First-principles data

- Mn2CoO5 (Cc): r2SCAN+U calculated band gap 0.52 eV
- sillenite-type TiBi12O20, using the r²SCAN-relaxed structure: an optimally tuned hybrid with spin-orbit coupling calculated band gap 3.40 eV; vs measured: band gap 3.1 eV (optical absorption edge)
- CsGdHgSe3 (Cmcm): r2SCAN0 calculated band gap 3.29 eV; vs measured: band gap 2.53 eV (orthorhombic, single crystal, (001) face)
- ilmenite-type ZnGeO3: HSE06 hybrid DFT calculated band gap 4.44 eV
- CaC2 (P4_2/mnm): HSE12s calculated band gap 3.32 eV
- Nd2O3 (P-3m1): HSE06 hybrid DFT (remark: 4f levels left out) calculated band gap 5.26 eV; vs measured: band gap 4.7 eV (single crystal, optical absorption edge)
- La4SeO3 (Pm-3m): HSE06 hybrid DFT calculated band gap 0.00 eV
- RuLi6KO6 (R-3m): HSE06 hybrid DFT calculated band gap 3.26 eV
- AuCl3 (P21/c), at 8 GPa: HSE06+D3(BJ) calculated band gap 1.96 eV
- Sn2Cu2AgAu2 (C2/m): HSE06 hybrid DFT calculated band gap 0.00 eV
- Ru2ZrGe (Fm-3m): HSE06 hybrid DFT calculated band gap 0.65 eV
- FeLiRb2F6 (Fm-3m): HSE06 hybrid DFT calculated band gap 5.15 eV
- Nb3Bi4LiO14 (C2/c), +4.5% shear deformation between [001] and [010]: HSE06 hybrid DFT calculated band gap 4.08 eV; vs measured: unstrained Nb3Bi4LiO14 (C2/c): band gap 3.0 eV (UV-visible spectra)
- C10H12Cu2N10O2 (P21/c): r2SCAN+rVV10 calculated band gap 1.82 eV
- Ru2CaS4O2 (C2): SCAN+rVV10 calculated band gap 0.00 eV
- ZrTiNb2O6N2 (P-1): DD-RSH-CAM with spin-orbit coupling calculated band gap 3.47 eV
- Li4As2O7 (P-1): r2SCAN meta-GGA calculated band gap 4.73 eV
- InCdLiSe3 (Cm), (010) face, 6.3 Å thick film: vdW-DF-C09 calculated band gap 1.64 eV
- Si5CGe4 (I-4m2): GFN1-xTB (tight binding) calculated band gap 0.25 eV
- ZnCo2Si (P4/mmm), (110) face, 11.4 Å thick film: DFT (PBEsol) calculated band gap 0.00 eV
- LuCuP2 (P4/nmm): SG4 calculated band gap 0.00 eV
- NiLa2P2 (P6_3/mmc): r2SCAN meta-GGA calculated band gap 0.00 eV
- Hf4CoBaK3O12 (P3m1): HSE06 hybrid DFT calculated band gap 3.24 eV
- Bi2SrO4 (C2/m): G0W0 with spin-orbit coupling calculated band gap 4.02 eV